DFT results

mercury(II) bromide iodide (space group Pmc21, orthorhombic) | r2SCAN+rVV10 | density: 6.29 g/cc | cohesive energy Ec: 1.66 eV atom⁻¹
ordered Na0.25Li0.75F (space group Pm-3m, cubic) | DFT (LDA) | enthalpy of mixing ΔH_mix from the Fm-3m end members LiF and NaF: 83.95 meV per atom
SnB6O4N4 (space group P1, triclinic) | DFT-r2SCAN | modulus of elasticity in shear: 38 GPa | elastic modulus: 96 GPa
Co-Ni compound Co7Ni (space group Im-3m, cubic), double counting: fixed, kelvin: 600 | PBEsol+DMFT at 600 K with a fixed double counting, paramagnetic | DMFT gap in the paramagnetic phase: 0.0 eV | DMFT mass enhancement 1/Z: 3.6 | γ_DMFT per f.u.: 359.9 mJ/(mol K²) | largest PM-state long-lived site magnetic moment along one axis calculated with DMFT: 1.2 μB | largest unscreened (instantaneous) local moment along one axis within DMFT: 1.73 μB
RbZn4SbAs2 (space group P4/nmm, tetragonal) | DFT-r2SCAN | density: 5.34 g/cc | formation energy ΔEcp relative to the most competing phases: 11 meV per atom | cohesive energy Ec: 2.19 eV atom⁻¹
Li2EuNb2O7 (lithium europium niobium oxide) (space group I4/mmm, tetragonal) | DFT-r2SCAN (remark: the magnetic order is undecided) | largest local moment: 6.63 μB | saturation magnetization: 0.56 T | magnitude of the spin polarization at the Fermi level: 87 % | energy advantage of parallel spin alignment over the best alternative arrangement: 0.0 meV per magnetic atom
ordered AlSe0.5S0.5 (space group R3m, rhombohedral) | PET-OMAD-S+D3(BJ) (machine-learned potential) | G_VRH: 23.76 GPa | aggregate Young's modulus Y (VRH): 59.05 GPa | c11: 103.7 GPa | c12: 32.28 GPa | c13: 12.39 GPa | c33: 50.75 GPa
KYMn2O6 (space group Pmc21) | DFT-r2SCAN | density: 5.26 g/cc | formation energy ΔEcp relative to the most competing phases: 65 meV per atom | cohesive energy Ec: 5.31 eV atom⁻¹
LiBe3F7 (lithium beryllium fluoride) (space group R3, rhombohedral) | DFT-PBE | formation energy per atom: -3.10 eV atom⁻¹
W-Rh compound WRh (space group Pmma, orthorhombic) | DFT-r2SCAN | cell volume per atom: 14.6 A^3/atom
Ba2SrWO6 (space group Fm-3m) | DFT-r2SCAN | calculated direct gap Eg^dir: 3.30 eV
B2 rhodium aluminide (space group Pm-3m, cubic) | DFT-PBE (remark: doubtful: it includes the strain energy of another functional's geometry) | formation energy per atom: -0.97 eV atom⁻¹; vs measured: formation enthalpy -212.7 kJ/mol (powder, direct synthesis calorimetry)
PbZnSe2 (lead zinc selenide) (space group P63mc, hexagonal) | DFT-PBE | hole effective mass mh* harmonically averaged over directions: 0.759 m₀
ordered Mg0.25Zn0.75S (space group P-43m, cubic) | optB88-vdW | enthalpy of mixing ΔH_mix from the F-43m end members ZnS and MgS: 7.829 meV per atom
Nb-Ru-Rh-Cu compound NbRuRhCu (space group P4mm, tetragonal), fixed NbRuRhAl cell | DFT-r2SCAN | mean NN distance: 2.634 Å | average nearest-neighbor distance at the 8-coordinate Cu site: 2.650 Å
CuAu-ordered Ga0.5Al0.5As (space group P-4m2, tetragonal), ε_biax = -1.2% in the (110) plane | DFT-HSE06 | calculated band gap: 1.83 eV
NaThO(BO3) (space group P-6m2, hexagonal) | DFT-r2SCAN | density: 5.56 g/cc | formation energy ΔEcp relative to the most competing phases: 111 meV per atom | cohesive energy Ec: 6.59 eV atom⁻¹
NaMnAs (sodium manganese arsenide) (space group P4/nmm, tetragonal), double counting: following, kelvin: 600 | PBEsol+DMFT at 600 K, paramagnetic | DMFT gap in the paramagnetic phase: 0.8 eV | largest PM-state long-lived site magnetic moment along one axis calculated with DMFT: 4.5 μB | largest unscreened (instantaneous) local moment along one axis within DMFT: 4.60 μB
aluminum, at 6 GPa | rSCAN | cell volume per atom: 15.1 A^3/atom; vs measured: Al (Fm-3m) at ambient pressure: volume 16.60 Å³/atom (diffraction)
yttrium diselenide (space group P21/c, monoclinic) | DFT-r2SCAN | bulk elastic modulus: 75 GPa
lanthanum triiodide (space group P63/m, hexagonal) | DFT-PBE | static dielectric constant: 11.2
stannite-type CuZn2InSe4 | r2SCAN+rVV10 | net magnetization: 0.00 μ_B/atom
cubic diamond (carbon) | DFT-PBEsol | mean phonon thermal conductivity κph at a temperature of 300 K: 2369 W/(m K) | average lattice thermal conductivity of the isotopically pure crystal at 300 K: 3256 W/(m K); vs measured: thermal conductivity 2000 W/(m K) (diamond, type I)
Dy-Au-Al compound DyAu2Al2 (space group P4/nmm, tetragonal) | DFT-r2SCAN | density: 10.48 g/cc | formation energy ΔEcp relative to the most competing phases: -26 meV per atom | total DOS at the Fermi energy: 0.42 per eV per atom
NaCoPt2O6 (sodium cobalt platinum oxide) (space group R3, rhombohedral) | DFT-r2SCAN | bulk elastic modulus: 69 GPa
La3BiS6 (lanthanum bismuth sulfide) (space group Pmn21, orthorhombic) | r2SCAN+rVV10 | cell volume per atom: 24.6 A^3/atom
Ba2CrRuO6 (barium chromium ruthenium oxide) (space group Fm-3m, cubic), gap: own, wavelength: 589, thickness: 500 | r2SCAN+U with independent particles and r2SCAN+U's gap | high-frequency dielectric constant ε∞ in the independent-particle approximation: 8.35
K2AgCuF6 (space group R3) | DFT-r2SCAN (remark: the magnetic order is undecided) | largest local moment: 1.19 μB | saturation magnetization: 0.15 T | energy advantage of parallel spin alignment over the best alternative arrangement: 0.0 meV per magnetic atom
TlAuUNTe (space group P4/nmm, tetragonal) | DFT-r2SCAN (remark: the magnetic order is undecided) | largest local moment: 1.36 μB | saturation magnetization: 0.00 T | magnitude of the spin polarization at the Fermi level: 0.0 %
10^20.56 cm⁻³ Nb-doped WS2 from growth at 650 °C and anion share 0.3 | VASP (PBEsol with hybrid band edges) (remark: an upper limit) | common logarithm of the compensating charge per cubic centimetre: 12
BaRh2SnAs (barium rhodium tin arsenide) (space group I4mm, tetragonal) | DFT-r2SCAN | net magnetization: 0.00 μ_B/atom
Rb3CuO2 (rubidium copper oxide) (space group P42/mnm, tetragonal), start: r²SCAN | GW (G0W0 from r2SCAN) | calculated band gap: 3.32 eV